Computed values

| Compound | Space group | Case | Theory | Remark | Result | expt. |
|---|---|---|---|---|---|---|
| cubic ZnSe | - | substitutional ruthenium impurity at the zinc site | r²SCAN with HSE06 band edges | - | number of unpaired electrons in the +2 charge state 0.00; number of unpaired electrons in the +1 charge state 1; number of unpaired electrons in the 0 charge state 2; number of unpaired electrons in the -1 charge state 3 | - |
| Ba3Te2O9 | P63/mmc | - | DFT-r2SCAN | - | volume 15 Å3/atom | volume = 15.19 Å³/atom (diffraction) |
| CsLiSO3·2H2O(100) slab | Cm | - | DFT-r2SCAN | - | specific surface energy 0.3 J m-2 | - |
| Al7BN8 | Cm | interstitial P | r²SCAN with HSE06 band edges | - | (0/1+) donor level above the valence band 3.04 eV; (0/1+) donor level below the conduction band 2.05 eV; (1-/0) acceptor level above the valence band 3.34 eV; (1-/0) acceptor level below the conduction band 1.74 eV; (3-/1-) transition level above the valence band 4.22 eV; (3-/1-) transition level below the conduction band 0.86 eV | - |
| TiSrSi2O7 | Cmcm | at 300 K | DFT-r2SCAN | - | lattice thermal conductivity along the a axis within a single 100 nm grain 4.6 W/m-K; intragrain lattice thermal conductivity along b for a grain size of 100 nm 1.8 W/m-K; single-grain lattice thermal conductivity κl (c axis, 100 nm grain) 4.4 W/m-K | - |
| CrMnAgCl6 | P-31c | - | DFT-HSE06 | - | magnitude of the largest Mn magnetic moment within atomic spheres 4.50 μ_B; magnitude of the largest Cr magnetic moment within atomic spheres 2.79 μ_B | - |
| ScKF4 | C2/m | hole-type charge carriers | r²SCAN + SOC | The holes are so heavy that they may hop rather than move in bands, which the calculation assumes | Seebeck coefficient S at T = 900 K and doping concentration 1e+18 cm⁻³ 894 uV/K; Seebeck coefficient S at T = 900 K and doping concentration 1e+19 cm⁻³ 696 uV/K; Seebeck coefficient S at T = 900 K and doping concentration 1e+20 cm⁻³ 497 uV/K; Seebeck coefficient S at T = 900 K and doping concentration 1e+21 cm⁻³ 298 uV/K | - |
| SnIn2CdO6 | R3 | +1.5% uniaxial strain along [1-100] | RS-DDH | - | calculated band gap 3.0 eV | - |